Computed values

Compound, Symmetry, Case, Functional, Remark, Result, expt.
ReGdB4, Pbam, -, r²SCAN, -, atomic volume 10.5 A^3/atom, -
WTi3C4, C2/m, isolated Cu solute atom, r²SCAN, -, solution energy of Cu 2.59 eV; heat of solution of copper at its solubility limit 2.59 eV; V(cell with one Cu solute) − V(pristine cell) 8.8 Å³; ΔH_sol(saturation) − ΔH_sol(elemental reference) 0.00 eV, -
MnCoIrSn, F-43m, -, r²SCAN, -, logarithmic volume derivative of the magnetic moment 0.44; modulus of hydrostatic compression 184 GPa, -
InZn2Ir2NiZr3, Amm2, -, r²SCAN, -, formation energy per atom -0.67 eV atom⁻¹, -
Zn3MgSe3Te, Amm2, biaxially strained by +1.5% in the (001) plane, GGA-PBEsol, -, lowest ω_opt(Γ) (< 0 if imaginary) 47.64 1/cm, -
Cr2La3N6, I4/mmm, -, r²SCAN, -, atomic volume 13.5 A^3/atom, -
InGeTe3, P-31m, calculated at 300 K, r2SCAN+rVV10, -, phonon frequency at 50% of cumulative κ_lat (grain size 100 nm) 34 1/cm; phonon frequency at 90% of cumulative κ_lat (grain size 100 nm) 62 1/cm, -
GaIn5Rh6, Cmmm, -, r²SCAN, -, formation energy per atom -0.53 eV atom⁻¹, -
HfEr2S5, Pnma, Mg_Er, HSE, further charges may be stable; 4f levels left out, acceptor ionization energy (−1/0) 0.02 eV; (−1/0) defect level below the bottom of the conduction band 2.05 eV, -
GaAgGeO4, I-4, calculated at 300 K, r²SCAN, -, 100 × F_cubic/F_harmonic at classical thermal displacements 17; percent of heat-carrying phonon scattering due to four-phonon processes 18; percentage contribution of tunneling to thermal conductivity 8, -
Co4GeSi, P4/mmm, -, MACE-MPA-0 (machine-learned potential), -, lowest ω_opt(Γ) (< 0 if imaginary) 113.6 1/cm, -
sanmartinite (WZnO4), -, -, r²SCAN, -, F_vib including zero-point energy at 50 K 70 meV/atom; F_vib including zero-point energy at 100 K 69 meV/atom; F_vib including zero-point energy at 200 K 59 meV/atom; F_vib including zero-point energy at 298 K 43 meV/atom; F_vib including zero-point energy at 600 K -43 meV/atom; F_vib including zero-point energy at 1000 K -212 meV/atom, -
alpha-Al2O3, R-3c, C on Al's site next to Ca on Al's site, PBE0, C_Al–Ca_Al(-4) has rearranged away from the named sites; the host may rearrange around C_Al–Ca_Al(-4); C_Al–Ca_Al(-4) may not be converged; C_Al–Ca_Al(-6) can rearrange into a lower defect; C_Al–Ca_Al(-6) has rearranged away from the named sites; the host may rearrange around C_Al–Ca_Al(-6); C_Al–Ca_Al(-6) may not be converged, (−6/−4) defect level above the top of the valence band 7.68 eV, -
VTaO4, P2/c, -, r2SCAN+U shifted to the HSE06 gap, -, "refractive index at 589 nm for light polarized along b 2.23; refractive index n for 589 nm light polarised at 25° to the c axis 2.24; n (λ = 589 nm, E at 26° to a) 2.31", -
Na3Fe2S4, Pnma, -, r²SCAN, -, formation energy relative to the convex hull 8 meV/atom; E_coh per atom 3.75 eV atom⁻¹; mass density 2.75 g/cm3, "density = 2.71 g/cm³ (X-ray density, X-ray diffraction)"
Ga7PdBa2, P4mm, (103)-oriented surface, r²SCAN, -, γ_surf 0.80 J/m², -
Al10Ir2Y, Cmcm, -, r²SCAN, -, number of 4d electrons per yttrium atom in filled states 2.3; centre of gravity of the occupied Y 4d states with respect to the Fermi energy -2.92 eV; number of 5d electrons per iridium atom in filled states 8.2; centre of gravity of the occupied Ir 5d states with respect to the Fermi energy -4.17 eV; number of 3p electrons per aluminum atom in filled states 2.2; centre of gravity of the occupied Al 3p states with respect to the Fermi energy -4.64 eV, -
Pt4Si, I4/m, -, r²SCAN, -, ε2^inter(3 eV) 10; ε2^inter(5 eV) 8.5, -
BiSbAs2, R3m, uniaxially strained by -0.5% along [1-100], r2SCAN+D3(BJ), -, lowest ω_opt(Γ) (< 0 if imaginary) 45.62 1/cm, -
ReLi5O6, C2/m, W_Re, r2SCAN with HSE06 band edges, -, "no-phonon line energy for electron trapping by the defect in charge state 0 2.42 eV; dFC (electron capture, initial charge state 0) 1.31 eV; mean phonon energy of the q → q − 1 electron-capture transition with q = 0 59 meV; lower bound on the HR factor for electron capture at charge 0 22.3; classical barrier for nonradiative electron capture in the 0 charge state 0.23 eV; photoluminescence peak energy for radiative recombination of a conduction-band electron with the defect in charge state 0 1.11 eV", -
Mg2Sr3P4, C2/m, -, r²SCAN, -, formation energy relative to the convex hull 47 meV/atom; E_coh per atom 3.63 eV atom⁻¹; mass density 3.27 g/cm3, -
WNa4O5, P-1, -, r2SCAN shifted to the HSE06 gap, -, "refractive index n for 589 nm light polarised at 37° to the c axis 1.87; index of refraction at 589 nm along a principal axis tilted 46° from b 1.88; n (λ = 589 nm, E at 39° to a) 1.98", -
In3Zn8Sr3, Immm, -, r²SCAN, -, modulus of elasticity in shear 27.4 GPa; E 69.5 GPa; Poisson's ratio ν 0.27; mass density 6.11 g/cm3; modulus of hydrostatic compression 50.0 GPa; universal anisotropic index 0.85, -
HgS, I-4m2, -, HSE03, -, atomic volume 26.1 A^3/atom, HgS (F-43m): volume = 25.05 Å³/atom (diffraction)
Ag3SnCl7, Cm, -, r2SCAN+rVV10, -, me* 0.51 m_e, -
BaMnP2O8, P-3, calculated at 600 K, r2SCAN+U, -, κL along a 2.9 W/m·K; lattice thermal conductivity along the b axis 2.9 W/m·K; c-axis lattice thermal conductivity 1.3 W/m·K, -
AlB2-type CaSi2, -, under 2.5 GPa, WC, -, density of states within about 0.2 eV of the Fermi energy 0.486 states/eV per atom; mean carrier speed at the Fermi energy 6.740 10⁵ m/s, -
Rh3ErSi2, Imma, -, r²SCAN, -, ε2^inter(0.5 eV) 38; ε2^inter(0.75 eV) 44; ε2^inter(1 eV) 37; ε2^inter(1.25 eV) 27; ε2^inter(1.5 eV) 23; ε2^inter(2 eV) 22, -
wurtzite BeSe, P63mc, holes, HSE06+SOC, -, maximum power factor divided by relaxation time at 300 K 5.0 ×10¹⁰ W/(m K² s); maximum power factor divided by relaxation time at 600 K 16 ×10¹⁰ W/(m K² s); maximum power factor divided by relaxation time at 900 K 31 ×10¹⁰ W/(m K² s), -
MnAu4, I4/m, -, r²SCAN, -, bulk elastic modulus 142 GPa, -
Sr2IrZnC, P4/mmm, -, GGA-PBEsol, -, density of states within about 0.2 eV of the Fermi energy 0.489 states/eV per atom; G_VRH 36.66 GPa; modulus of elasticity (Hill average) 93.57 GPa; single-crystal elastic constant C11 123.4 GPa; single-crystal elastic constant C12 10.31 GPa; single-crystal elastic constant C13 20.33 GPa, -
Co2FeAl0.25Si0.75, Fm-3m, random alloy, r²SCAN, -, average first-neighbour Co–Al interatomic distance 2.46 Å; average first-neighbour Co–Si interatomic distance 2.42 Å, -